First-principles data

InSc2N3 in #139, ε_biax = +1.5% in the (001) plane | GGA-PBEsol | me* 0.30 mₑ
CsPH2 in #38 | r2SCAN meta-GGA | theoretical density 3.06 g/cm³ | decomposition energy (negative if stable) -48 meV/atom | cohesion energy 2.56 eV/atom
wurtzite MgSe in P63mc, at 3 GPa | GGA-PBEsol | a 4.149 angstrom | c-axis lattice parameter 6.635 angstrom | theoretical density 3.468 g/cm³ | mean NN distance 2.521 angstrom | smallest first-neighbour distance of selenium 2.521 angstrom | d_max from Se to its first coordination shell 2.530 angstrom; vs experiment: MgSe (hexagonal, P63mc) at ambient pressure: a = 4.145, c = 6.723 Å; MgSe (rock salt, Fm-3m) at ambient pressure: density = 4.2 g/cm³
Ru2YO6 in #162, double counting: following, kelvin: 600 | PBEsol+DMFT at 600 K, paramagnetic | charge gap of the paramagnetic DMFT solution 0.0 eV | DMFT mass renormalization 4.0 | DMFT Sommerfeld coefficient Cel/T per formula unit 139.7 mJ/(mol K²) | maximum persistent local magnetic moment along one axis in the paramagnetic state (DMFT) 1.9 Bohr magnetons | highest DMFT-calculated instantaneous local moment along the quantization axis 2.30 Bohr magnetons
BeAlBS4 in Pnma | r2SCANh | enthalpy of formation -0.93 eV/atom
La4Sb3P in Pm-3m | PET-OMAD-S (machine-learned potential) | highest Gamma-point phonon wavenumber of the calculated cell 126.6 1/cm | enthalpy of mixing ΔH_mix from the Fm-3m end members LaP and LaSb 61.75 meV/atom
HfS3C2N2 in #12 | r2SCAN meta-GGA | high-frequency dielectric constant 4.74
WTa2Ba4O12 in #166, temperature: 300 | Boltzmann equation in PET-MAD, on a structure that the potential relaxed and DFT didn't | MLIP-BTE ⟨κ_lat⟩ at 300 K 3.07 W/m·K | κL along the highest-κL direction (BTE, MLIP, 300 K) 3.31 W/m·K | smallest eigenvalue of κ_lat (ML potential, phonon BTE, T = 300 K) 2.58 W/m·K | max-to-min anisotropy ratio of the phonon thermal conductivity at 300 K from BTE calculations with a machine-learned force field 1.28 | average isotopically pure lattice thermal conductivity at 300 K (BTE, machine-learning potential) 3.07 W/m·K | average phonon linewidth-to-frequency ratio at 300 K from the Boltzmann transport equation with a machine-learned interatomic potential 2.2 %
Pb4K3O6 in #146 | r2SCAN meta-GGA | theoretical density 5.66 g/cm³ | decomposition energy (negative if stable) 121 meV/atom | cohesion energy 3.63 eV/atom | density of states at the Fermi level 0.34 per eV per atom
L12 TiPd3 in Pm-3m | GGA-PBEsol | avg. Fermi velocity vF 2.593 10⁵ m/s | free-carrier plasma energy averaged over all directions 2.626 eV | ρ × λ (directional average) 31.73 10⁻¹⁶ Ω m²
YAg2Cd in Fm-3m | r2SCAN meta-GGA | magnetic moment per atom 0.00 μ_B/atom
Zn2SSe in #156, external pressure of 1 GPa | PET-OMat-S+D3(BJ) (machine-learned potential) | min. optical phonon freq. at Γ (imag. as negative) 42.65 1/cm
Bi2YO3Cl3 in #12 | r2SCAN, of the electrons alone, at long wavelengths | Δn 0.212 | optical refractive index 2.191
NiRb2O3 in #63 | r2SCAN meta-GGA | theoretical density 3.92 g/cm³ | cohesion energy 3.65 eV/atom
TaN in #189 | r2SCAN meta-GGA | mean atomic volume 11.4 Å^3/atom; vs experiment: volume = 11.34 Å³/atom (diffraction)
c-BN, external pressure of 2 GPa | HSE06@PBE | theoretical lowest direct bandgap 10.64 eV; vs experiment: BN (hexagonal (h-BN), P63/mmc): smallest direct gap = 6.45 eV (film, doped, 300 K, photocurrent excitation spectroscopy)